{"formula": "InAlPAs", "sg": "#25", "case": "+1.5% biaxial strain in (001), no Poisson relaxation", "xc": "PBEsol", "calculated E_gap [eV]": 0.88}
{"formula": "Li7Sn3Te3I7", "sg": "#123", "xc": "HSE06", "calculated E_gap [eV]": 0.51}
{"formula": "Tl2CeCl6", "sg": "Fm-3m", "xc": "HSE06", "calculated E_gap [eV]": 3.26}
{"formula": "Al2PbAs2Se", "sg": "#160", "xc": "HSE06", "calculated E_gap [eV]": 0.99}
{"formula": "rhombohedral Al4C3", "case": "under uniaxial strain of +0.8% in the [0001] direction", "xc": "r2SCAN", "calculated E_gap [eV]": 1.68, "experiment": "unstrained Al4C3 (R-3m): band gap = 2.0 eV (approximate value)"}
{"formula": "Na4SiO4", "sg": "#2", "case": "under uniaxial strain of -1% in the [010] direction", "xc": "PBEsol", "calculated E_gap [eV]": 3.09}
{"formula": "Zn2STe", "sg": "#156", "case": "-3% equibiaxial strain in (0001)", "xc": "HSE06@PBE", "calculated E_gap [eV]": 0.98, "experiment": "unstrained ZnS0.5Te0.5 (alloy): band gap = 2.36 eV"}
{"formula": "KBaInAs2", "sg": "Ima2", "xc": "an optimally tuned hybrid with spin-orbit coupling", "calculated E_gap [eV]": 1.92}
{"formula": "WReFe2B2", "sg": "#31", "xc": "r2SCAN", "calculated E_gap [eV]": 0.00}
{"formula": "TiTaRu2", "sg": "P4/mmm", "xc": "r²SCAN+rVV10", "calculated E_gap [eV]": 0.00}
{"formula": "K2LiIrF6", "sg": "#225", "xc": "HSE06", "calculated E_gap [eV]": 4.60}
{"formula": "CaLu2Ag2S5", "sg": "C2/m", "xc": "HSE06 with spin-orbit coupling", "calculated E_gap [eV]": 2.37}
{"formula": "NbWMo", "sg": "I4mm", "xc": "PBE", "calculated E_gap [eV]": 0.00}
{"formula": "half-Heusler YNiSb", "case": "under uniaxial strain of +3% in the [001] direction", "xc": "GW (G₀W₀@PBE)", "calculated E_gap [eV]": 0.79}
{"formula": "Ca3Au", "sg": "#62", "xc": "r2SCAN", "calculated E_gap [eV]": 0.00}
{"formula": "Cs4MoO5", "sg": "#5", "xc": "DD-r²SCANH with spin-orbit coupling", "calculated E_gap [eV]": 5.91}
{"formula": "CdZnS2", "sg": "#160", "xc": "HSE06@PBE", "calculated E_gap [eV]": 2.38}
{"formula": "ZnTe", "case": "-0.5% equibiaxial strain in (001)", "xc": "PBE0", "calculated E_gap [eV]": 2.91, "experiment": "unstrained ZnTe (F-43m): band gap = 2.26 eV"}
{"formula": "Ba3SrS4", "sg": "Pm-3m", "xc": "HSE06", "calculated E_gap [eV]": 3.16}
{"formula": "PtNi4", "sg": "R-3m", "case": "+2% biaxial strain in the (0001) plane, other dimensions held", "xc": "PBE", "calculated E_gap [eV]": 0.00}
{"formula": "Fe2O3", "sg": "#62", "xc": "PBE", "calculated E_gap [eV]": 0.89, "experiment": "Fe2O3 (α): band gap = 2.2 eV (300 K, indirect)"}
{"formula": "La2FeMoO6", "sg": "#14", "xc": "r2SCAN", "calculated E_gap [eV]": 0.20, "experiment": "LaFe0.5Mo0.5O3 (alloy, orthorhombic perovskite, Pbnm, Pnma): optical gap = 2.03 eV (ceramic, 298 K, direct allowed transition, diffuse reflectance)"}
{"formula": "CsHgAs", "sg": "#194", "xc": "HSEsol", "calculated E_gap [eV]": 0.00}
{"formula": "Ba2HgPdO4", "sg": "#123", "xc": "HSE06", "calculated E_gap [eV]": 0.73}